DFT results

| Crystal | Symmetry | Case | Functional | Remark | Result | experiment |
|---|---|---|---|---|---|---|
| monoclinic La₆SbSe₂S₃ | C2/m | Sb-121 Mossbauer data | r2SCAN+rVV10 | - | isomer shift against InSb (Sb) 1.15 mm/s; quadrupole coupling (Sb) 0.52 mm/s; field gradient Vzz (Sb) -1.18 ×10²¹ V/m²; field gradient's asymmetry (Sb) 0.84 | - |
| tetragonal CaZn₄Al₁₀Te₂₀ | I4̄ | - | HSE06 | - | net moment 0.00 μB per atom | - |
| orthorhombic Er₂Y₅Pd₂Te₂ | Imm2 | - | r2SCAN | - | nearest neighbours (Er–Pd) 2.81 Å; nearest neighbours (Y–Pd) 2.90 Å; nearest neighbours (Y–Te) 3.13 Å; nearest neighbours (Er–Te) 3.18 Å | - |
| tetragonal Nb₂Ni₂Sn | P4₂/mnm | - | r2SCAN | - | plasma frequency 2.40 eV; rms Fermi velocity 2.04 ×10⁵ m/s; resistivity times mean free path 20.1 ×10⁻¹⁶ Ω m²; lowest plasma frequency 1.78 eV; highest plasma frequency 2.65 eV; resistivity times mean free path along best axis 17.2 ×10⁻¹⁶ Ω m² | - |
| rhombohedral KErO₂ | R3̄m | conduction-band electrons | HSE06 | - | Seebeck coefficient at 300 K (doping 1e+18 per cm³) -548 μV/K; Seebeck coefficient at 300 K (doping 1e+19 per cm³) -352 μV/K; Seebeck coefficient at 300 K (doping 1e+20 per cm³) -169 μV/K; Seebeck coefficient at 300 K (doping 1e+21 per cm³) -48 μV/K | - |
| trigonal Bi₂Ge₂S₅ | P3̄m1 | - | r2SCAN + spin-orbit coupling | The undoped crystal's own electrons and holes change the coefficient by 10 μV/K or more up to 10¹⁹ per cm³ at 600 K and up to 10²⁰ at 900 K, and the second set's often at heavier doping and lower temperature too. Those values hang on the gap, and on giving electrons and holes the same relaxation time. r2SCAN usually makes a gap too narrow. HSE06 gives these bands a gap of 0.62 eV | undoped conductivity over relaxation time (a, 300 K) 0.0012 ×10¹⁸ per Ω m s; undoped conductivity over relaxation time (a, 600 K) 0.16 ×10¹⁸ per Ω m s; undoped conductivity over relaxation time (a, 900 K) 1.0 ×10¹⁸ per Ω m s; undoped conductivity over relaxation time (c, 300 K) 0.0010 ×10¹⁸ per Ω m s; undoped conductivity over relaxation time (c, 600 K) 0.097 ×10¹⁸ per Ω m s; undoped conductivity over relaxation time (c, 900 K) 0.45 ×10¹⁸ per Ω m s | - |
| LiTa3O8 | C2/c | (110) surface, ending in O over O | r2SCAN | - | surface energy 1.02 J/m² | - |
| orthorhombic Ba₂BiSbTe₅ | Cmc2₁ | Sb-121 Mossbauer data | r2SCAN+rVV10 | - | isomer shift against InSb (Sb) -6.15 mm/s; quadrupole coupling (Sb) 3.43 mm/s; field gradient Vzz (Sb) 7.82 ×10²¹ V/m²; field gradient's asymmetry (Sb) 0.99 | - |
| Hf3Nb2Ge3 | P63/mcm | - | r2SCAN | - | states at the Fermi level per eV per atom of its element (Hf 5d) 0.69; states at the Fermi level per eV per atom of its element (Nb 4d) 0.88; states at the Fermi level per eV per atom of its element (Ge 4s) 0.014; states at the Fermi level per eV per atom of its element (Ge 4p) 0.065 | - |
| Pt3Ga | Pm-3m | on the lattice of Pt3Pb | WC | without LO-TO splitting | top optical phonon 122 cm⁻¹ | - |
| monoclinic Mn₂(PO₄)F | C2/c | - | r2SCAN+U | - | rms displacement at 298 K (Mn, a) 0.089 Å; rms displacement at 298 K (Mn, b) 0.095 Å; rms displacement at 298 K (Mn, c) 0.085 Å; rms displacement at 298 K (P, a) 0.073 Å; rms displacement at 298 K (P, b) 0.069 Å; rms displacement at 298 K (P, c) 0.071 Å | - |
| trigonal HgTe | P3₂21 | Te self-interstitial, at the allowed chemical potentials that minimize its formation energy | r2SCAN+rVV10 with HSE06 band edges | - | formation energy with Fermi level in mid gap 1.52 eV | - |
| tetragonal Mg₃Cd₃Zn₄Sn₂ | I4/mmm | - | r2SCAN+rVV10 | doubtful: the cell and its end members may not have kept one structure | energy of mixing from Mg3Zn2Sn and Cd3Zn2Sn in the P4/mmm structure -7.914 meV/atom | - |
| trigonal TaMoCu₃Ni₃ | P3m1 | superlattice period 2 + 2 | MS-B86bl | doubtful: it includes the strain energy of another functional's geometry | energy of formation 0.08 eV per atom | - |
| amorphous Ta₂₈.₅₇O₇₁.₄₃ (at.%) | - | Ta-site Lu | HSE06 | this method missed its lab check; a learned potential made the glass; only 2 of 6 sites gave a value | standard deviation over sites of the vertical level above valence band (charge -1 to 0) 0.03 eV | - |
| tetragonal MgAs₄ | P4₁2₁2 | As-site Se, Wyckoff position 8b at (0.02, 0.9, 0.13) | r2SCAN with HSE06 band edges | - | zero phonon line (hole capture at charge 0) 1.02 eV; relaxation energy (hole capture at charge 0) 0.41 eV; mean phonon energy (hole capture at charge 0) 16 meV; lower bound on the Huang Rhys factor (hole capture at charge 0) 24.7; classical barrier to nonradiative capture (hole capture at charge 0) 0.23 eV; emission peak if radiative (hole capture at charge 0) 0.61 eV | - |
| antiperovskite Sc₃InN | Pm3̄m | [111] axis strained uniaxially by -3% | HISS | - | lowest optical phonon at the zone centre (negative if imaginary) 159.1 cm⁻¹ | - |
| β-W (110)/cubic SiGe (110) stack | - | - | r2SCAN+rVV10 with HSE06 band edges | this method failed a lab check: a barrier's change between two metals on one substrate | electron barrier 0.636 eV; hole barrier 0.372 eV | - |
| tetragonal Np(BH₄)₄ | P4₂/nmc | - | HSE06 | - | computed band gap 3.84 eV | - |
| rhombohedral CuGaTe₂ | R3̄m | - | LDA | - | density of states within about 0.2 eV of the Fermi level 0.554 states/eV per atom; mean Fermi velocity 7.717 10⁵ m/s | - |
| rhombohedral CaGeO₃ | R3̄ | - | r2SCAN+rVV10 | - | volume 11.5 Å³ per atom | CaGeO3 (Pnma): volume 10.32 Å³/atom (diffraction) |
| orthorhombic Ba₂PdH₄ | Pnma | - | HSE06 | - | electronic permittivity 6.09; refractive index 2.47; birefringence 0.082; reflectance below the gap 0.179; electronic polarisability 17.8 Å³ per formula unit | - |
| vacancy-ordered double perovskite Cs₂ZrCl₆ (110)/monoclinic HfSe₃ (001) interface | - | - | r2SCAN+rVV10 | - | work of separation 0.162 J/m²; shortest distance across 3.57 Å; interface dipole 0.0541 eV | - |
| tetragonal Ni₂AgGa₂ | P4/mbm | - | r2SCAN | - | mean Bader charge (Ni) -0.26 e; mean Bader charge (Ag) -0.03 e; mean Bader charge (Ga) 0.28 e | - |
| monoclinic Tl₆I₅F | C2/m | - | r2SCAN+rVV10 | - | field gradient Vzz (F) 1.80 ×10²¹ V/m²; field gradient's asymmetry (F) 0.03 | - |
| monoclinic FeB₃₁N₃₂ | C2 | - | r2SCAN+rVV10 | - | density 2.41 g/cm³; cohesive energy 6.82 eV/atom | - |
| SrVSi2O6 | C2/c | - | r2SCAN+U and HSE06 | - | highest polar longitudinal frequency 1127 cm-1 | - |
| cubic K₃SbO₃ | P2₁3 | - | r2SCAN+rVV10 | - | bulk modulus 26 GPa | - |
| Co(0001) on VB(111) (CrB structure) | - | - | r2SCAN+rVV10 | this method failed its lab check | work of separation 4.86 J/m²; work of adhesion (at most twice the metal's surface energy) 4.86 J/m² | - |
| tetragonal La₂Pd₄CuZn₃ | P4̄m2 | - | r2SCAN | - | interband ε2 (3 eV) 11; interband ε2 (5 eV) 4.6 | - |
| NaAlSi | P4/nmm | - | r2SCAN | - | resistivity rise at 300 K 0.38 % per K; resistivity at 77 K 18 μΩ cm; resistivity of 8nm wire along best of three axes at 300 K 130 μΩ cm; current weighted mean free path at 300 K 7.8 nm; Drude lifetime at 300 K 13 fs; electronic thermal conductivity by Wiedemann Franz at 300 K 5.1 W/(m K) | - |
| triclinic Fe₇O₄(PO₄)₄ | P1̄ | - | r2SCAN+U | - | magnetisation 0.13 T | - |